Simulation summary

PBEsol, quasi-harmonic to first order, at constant pressure, with the electrons' part, if any predicts that Mg2Co5SiB2 [P4/mbm] has a heat capacity at constant pressure at 300 K by PBEsol of 209 J/(mol K).
DFT-PBEsol predicts that rock salt MgSe [Fm-3m] has a mean linear thermal expansion coefficient at 300 K of 16.76 10⁻⁶/K, a mean Grüneisen parameter at 300 K of 1.706, a heat capacity at constant pressure at 300 K of 48.24 J/(mol K) and an entropy at 298.15 K of 66.22 J/(mol K). Measurements on it find a heat capacity of 47.98 J/(mol K) (rock salt, 298 K) and a standard entropy of 62.76 J/(mol K) (rock salt, 298 K).
r2SCAN+rVV10, harmonic, at constant volume gives Pd3W4Se4S10 [C2] a harmonic heat capacity at 298 K by r2SCAN of 460 J/(mol K).
PBEsol, quasi-harmonic to first order, at constant pressure, with the electrons' part, if any predicts that spinel CuIr2S4 has a heat capacity at constant pressure at 300 K by PBEsol of 158.2 J/(mol K).
PET-OMat, harmonic (on a structure that the potential relaxed and DFT didn't) gives NaNi2BeAs [I4/mmm] a ratio of the lowest phonon gap's upper edge to its lower (1 if there is no gap) by a learned potential of 1.48, a zero-point energy by a learned potential of 42.4 meV per atom, a vibrational entropy at 298 K by a learned potential of 137.5 J/(mol K) and a harmonic heat capacity at 298 K by a learned potential of 111.0 J/(mol K).
PBEsol, harmonic predicts that Cs2LiLuBr6 [Fm-3m] has a vibrational entropy at 298 K by PBEsol of 512 J/(mol K), a lowest phonon among the waves that double the cell (negative if imaginary) by PBEsol of 23 cm⁻¹, a highest phonon at Γ without the LO shift by PBEsol of 205 cm⁻¹, a mean phonon frequency by PBEsol of 90 cm⁻¹, a zero-point energy by PBEsol of 16.8 meV per atom and a ratio of the lowest phonon gap's upper edge to its lower (1 if there is no gap) by PBEsol of 1.12.
harmonic phonons (r2SCAN+U, with PBEsol+U's Born charges) predicts that Ni3FeO4 [C2/m] has a ratio of the lowest phonon gap's upper edge to its lower (1 if there is no gap) by r2SCAN+U of 1, a zero-point energy by r2SCAN+U of 58.4 meV per atom, a vibrational entropy at 298 K by r2SCAN+U of 155.2 J/(mol K) and a harmonic heat capacity at 298 K by r2SCAN+U of 163.2 J/(mol K).
DFT-PBEsol gives metacinnabar (HgS) a mean Grüneisen parameter at 300 K of 0.263, a heat capacity at constant pressure at 300 K of 47.02 J/(mol K) and an entropy at 298.15 K of 88.20 J/(mol K). As measured, it has a heat capacity of 48.8 J/(mol K) (sphalerite, 300 K) and a standard entropy of 83.3 J/(mol K) (β (metacinnabar, zincblende), 298 K).
PBEsol, quasi-harmonic to first order, at constant pressure, with the electrons' part, if any gives Ba2Au3Ge5 [Ibam] a heat capacity at constant pressure at 300 K by PBEsol of 253 J/(mol K).
PBEsol with the coupling to phonons predicts that AlB2-type NbB2 [P6/mmm] has a Sommerfeld coefficient γ of 4.06 mJ/(mol K²). As measured, it has a Sommerfeld coefficient of 2.22 mJ/(mol K²) (roughly, below 10 K, by relaxation calorimetry, on a polycrystal).
PET-OMAD-S (machine-learned potential) predicts that MgAgSn [F-43m] has a lowest optical phonon at the zone centre (negative if imaginary) of 138.3 cm⁻¹, a mean linear thermal expansion coefficient at 300 K of 14.39 10⁻⁶/K, a mean Grüneisen parameter at 300 K of 1.449, a heat capacity at constant pressure at 300 K of 73.41 J/(mol K) and an entropy at 298.15 K of 119.49 J/(mol K).
PBEsol, harmonic gives CsNaThTe3 [Cmcm] (element: Cs) a ratio of the lowest phonon gap's upper edge to its lower (1 if there is no gap) by PBEsol of 1.17, a zero-point energy by PBEsol of 17.7 meV per atom, a vibrational entropy at 298 K by PBEsol of 295.8 J/(mol K), a mean frequency of Cs's vibrations by PBEsol of 46 cm⁻¹, a mean force constant of Cs by PBEsol of 19 N/m and a root-mean-square displacement of Cs along one axis at 0 K by PBEsol of 0.0549 Å.
PET-OMAD-S (machine-learned potential) gives alpha-Al a mean linear thermal expansion coefficient at 300 K of 17.49 10⁻⁶/K, a mean Grüneisen parameter at 300 K of 1.832, a heat capacity at constant pressure at 300 K of 23.42 J/(mol K) and an entropy at 298.15 K of 26.56 J/(mol K). Experiment gives Al (Fm-3m) a linear thermal expansion coefficient of 23.9 10⁻⁶/K (face-centered cubic), a Grüneisen parameter of 2.1 (close-packed), a heat capacity of 24.3 J/(mol K) (at STP) and a standard entropy of 28.33 J/(mol K) (298.15 K).
a learned potential, harmonic, at constant volume, on a structure that the potential relaxed and DFT didn't gives LiBF4 [I41/a] a harmonic heat capacity at 298 K by a learned potential of 100.8 J/(mol K).
r2SCAN, harmonic gives Ti5ON4 [R-3m] a ratio of the lowest phonon gap's upper edge to its lower (1 if there is no gap) by r2SCAN of 1.08, a zero-point energy by r2SCAN of 68.8 meV per atom and a vibrational entropy at 298 K by r2SCAN of 169 J/(mol K).
PBEsol, quasi-harmonic to first order, at constant pressure predicts that ScNiC2 [P4/nmm] has a heat capacity at constant pressure at 300 K by PBEsol of 76.8 J/(mol K).
PBEsol, quasi-harmonic to first order, at constant pressure, with the electrons' part, if any gives ordered Hf0.2Zr0.8C [I4/m] a heat capacity at constant pressure at 300 K by PBEsol of 38.6 J/(mol K).
harmonic phonons (r2SCAN+U, with PBE+U's Born charges) gives GaCrF6 [R-3] a mean phonon frequency by r2SCAN+U of 326 cm⁻¹, a top of the phonon spectrum by r2SCAN+U of 692 cm⁻¹, a zero-point energy by r2SCAN+U of 60.7 meV per atom and a harmonic heat capacity at 298 K by r2SCAN+U of 159.2 J/(mol K).
DFT-PBEsol predicts that rock salt KCl has a mean linear thermal expansion coefficient at 300 K of 38.02 10⁻⁶/K, a mean Grüneisen parameter at 300 K of 1.606, a heat capacity at constant pressure at 300 K of 51.22 J/(mol K) and an entropy at 298.15 K of 82.98 J/(mol K). In the lab, it shows a linear thermal expansion coefficient of 36.9 10⁻⁶/K (cubic, single crystal, temperature range uncertain), a Grüneisen parameter of 1.6 (298 K, thermal expansion), a heat capacity of 12.31 cal/(mol K) (298 K) and a standard entropy of 83 J/(mol K) (298 K).
PBEsol, quasi-harmonic to first order, at constant pressure, with the electrons' part, if any predicts that trigonal BaSi2 [P-3m1] has a heat capacity at constant pressure at 300 K by PBEsol of 69.9 J/(mol K).
PBEsol, harmonic, at constant volume predicts that LiNbSi2 [I4/mmm] has a harmonic heat capacity at 298 K by PBEsol of 83.6 J/(mol K).
DFT-PBEsol predicts that Al2BAs3 [P3m1] has a lowest optical phonon at the zone centre (negative if imaginary) of 61.70 cm⁻¹, a mean linear thermal expansion coefficient at 300 K of 4.486 10⁻⁶/K, a thermal expansion coefficient across the c axis at 300 K of 5.766 10⁻⁶/K, a thermal expansion coefficient along the c axis at 300 K of 1.926 10⁻⁶/K, a mean Grüneisen parameter at 300 K of 0.619 and a heat capacity at constant pressure at 300 K of 127.08 J/(mol K).
PET-OMAD-S (machine-learned potential) gives ordered ZnSe0.5Te0.5 [P-4m2] a lowest optical phonon at the zone centre (negative if imaginary) of 57.33 cm⁻¹, a mean linear thermal expansion coefficient at 300 K of 7.814 10⁻⁶/K, a mean Grüneisen parameter at 300 K of 0.817, a heat capacity at constant pressure at 300 K of 48.04 J/(mol K) and an entropy at 298.15 K of 78.28 J/(mol K).
PBEsol, harmonic, at constant volume predicts that ZrPtSn [Pnma] (element: Sn) has a harmonic heat capacity at 298 K by PBEsol of 71.7 J/(mol K).